Values from experiment

NiTi (CsCl type, Pm-3m, Z = 1) was studied experimentally, and its unit cell volume equals 27.54 Å³.
As measured, CaSn3 (ordered Cu3Au type, Pm-3m, Z = 1) is found to have a unit cell volume of 106.6 Å³.
As measured, Hf4CuSi4 (C2/m, Z = 2, 296 K, diffraction) is found to have a unit cell volume of 295.8 Å³.
ThSO (P4/nmm, 6 atoms per cell) was studied experimentally, and its unit cell volume equals 105.2 Å³.
As measured, Eu2SiS4 (P21/m, Z = 2, diffraction) is found to have a unit cell volume of 335.2 Å³.
Dy2Al6Si4Pt (R-3m, hexagonal axes, 39 atoms per cell, 293 K, diffraction) was studied experimentally, and its unit cell volume equals 755.3 Å³.
NiO (cubic, Fm-3m, 8 atoms per cell, 273 K) was studied experimentally, and its unit cell volume equals 72.51 Å³.
As measured, Cs3Fe2Cl9 (hexagonal, P63/mmc, Z = 2, 1.6 K, powder neutron diffraction) is found to have a unit cell volume of 787.1 Å³.